First-principles data

TmPdGa [No. 62] | DFT (r2SCAN) | rigidity modulus 28.8 GPa | E 79.6 GPa | transverse contraction ratio 0.38 | density 10.1 g cm⁻³ | bulk modulus B 109 GPa | Ranganathan–Ostoja-Starzewski anisotropy index 1.3
NbCr2Se5S [Cm], -0.5% uniaxial strain along [010] | rev-vdW-DF2 | mean atomic volume 20.0 Å3/atom
Cu12AuGa3 [P4/mmm] | DFT (r2SCAN) | N(EF) including spin-orbit coupling 0.28 per eV per atom
calcite-type scandium borate [No. 167] | DFT (r2SCAN) | per-axis rms displacement of Sc atoms from equilibrium at 298 K 0.066 Å | per-axis rms displacement of B atoms from equilibrium at 298 K 0.068 Å | per-axis rms displacement of O atoms from equilibrium at 298 K 0.076 Å
Sn₄SeS₃ [No. 6] | r2SCAN+rVV10 and r2SCAN | most intense Raman peak 145 cm⁻¹ | Raman peak area percent (strongest line) 17 | Raman efficiency (strongest line) 16000 ×10⁻⁹ per cm per sr | summed Raman efficiency ΣS_i (all peaks) 95000 ×10⁻⁹ per cm per sr | mean ε∞ 13.14
BaCu(SO4)2 [P-1] | r2SCAN+U | average QTAIM atomic volume of Ba 23.6 Å^3 | average QTAIM atomic volume of Cu 9.2 Å^3 | average QTAIM atomic volume of S 3.5 Å^3 | average QTAIM atomic volume of O 14.1 Å^3
calcium magnesium silicide (CaMgSi) [No. 62] | optB86b-vdW | mean atomic volume 22.5 Å3/atom [lab value: volume = 22.68 Å³/atom (100 K, diffraction)]
Hf₄C₂TeS [No. 187] | DFT (r2SCAN) | bare intraband plasma frequency ħω_p 3.10 eV | smallest principal value of unscreened ħω_p 2.29 eV | lowest plasmon energy 20.10 eV | plasmonic quality factor −ε1/ε2 at 633 nm 0.18 | solar absorptance of an opaque sample 48 % | fraction of daylight transmitted by a 10-nm-thick film 38 %